According to DFT-PBEsol, ordered Ta₀.₅Nb₀.₅C [P-3m1] has a θ_D^el of 581.4 K. According to DFT (LDA), CNTi₂ [P4/mmm] has a θ_D^el of 1003 K. According to DFT-PBEsol, wurtzite copper(I) chloride [P6₃mc] has a θ_D^el of 199.6 K. In the lab, CuCl (F-43m) shows a Debye temperature of 180 K (from elastic constants, from measured elastic constants with the piezoelectric term). At the DFT-PBEsol level, CaLi [Pm-3m] shows a θ_D^el of 281.6 K. At the DFT-PBEsol level, Ir₂Sb [Fm-3m] shows a θ_D^el of 268.7 K. According to DFT-PBE, B₃N₂P [I-4m2] has a θ_D^el of 1441 K. According to PET-OMAD-S (machine-learned potential), Na4H3I [Pm-3m] has a θ_D^el of 278.1 K. At the DFT-PBEsol level, rock-salt zirconium carbide [Fm-3m] shows a θ_D^el of 711.8 K. When it is measured, the Debye temperature is 690 K (NaCl type, from elastic constants). At the DFT-PBEsol level, CHfNZr [P4/mmm] shows a θ_D^el of 625.1 K. According to DFT-PBEsol, gamma-titanium aluminide has a θ_D^el of 564.2 K. At the DFT-PBEsol level, ordered Al₀.₂₅Ga₀.₇₅Sb₀.₇₅As₀.₂₅ [Cm] shows a θ_D^el of 272.6 K. At the PET-OMat-S+D3(BJ) (machine-learned potential) level, BiSb3Te6 [Pm] shows a θ_D^el of 158.3 K. According to DFT-PBEsol, RuMoCSi [P3m1] has a θ_D^el of 448.1 K. At the DFT-r2SCAN level, AgNiSn₂ [P-3m1] shows a θ_D^el of 257.9 K. At the DFT-PBEsol level, NaPb [P4/mmm] shows a θ_D^el of 161.5 K. According to DFT-PBEsol, hcp Ru [P63/mmc] has a θ_D^el of 575.2 K. In experiments on it, the Debye temperature is 600 K (0 K). At the DFT-PBEsol level, BeCdSSe [P3m1] shows a θ_D^el of 282.5 K. According to DFT-r2SCAN, rock-salt yttrium monosulfide has a θ_D^el of 387.4 K. Experiment gives YS (Fm-3m) a Debye temperature of 370 K (from elastic constants, calculated from measured sound velocities, sound velocity). According to DFT-PBEsol, GeMgO₂ [R-3m] has a θ_D^el of 543.3 K. At the DFT-r2SCAN level, CMo₂Si [P-6m2] shows a θ_D^el of 638.2 K. According to DFT-PBEsol, ordered Sc₀.₅Ga₀.₅N [P3m1] has a θ_D^el of 505.9 K. According to DFT-PBEsol, wurtzite CuI [P63mc] has a θ_D^el of 186.4 K. In the lab, CuI (zincblende, F-43m) shows a Debye temperature of 181 K. According to DFT-PBEsol, hexagonal lanthanum oxysulfide (under an applied pressure of 4 GPa) has a θ_D^el of 383.7 K. At the DFT-PBEsol level, beta-Y2Si2O7 [C2/m] shows a θ_D^el of 545.4 K. At the DFT-PBEsol level, rhodium aluminide (RhAl) [P6₃/mmc] shows a θ_D^el of 431.0 K. At the DFT-PBEsol level, FI₃Na₄ [Pm-3m] shows a θ_D^el of 183.2 K. At the DFT-r2SCAN level, AlCuIr [P3m1] shows a θ_D^el of 374.3 K.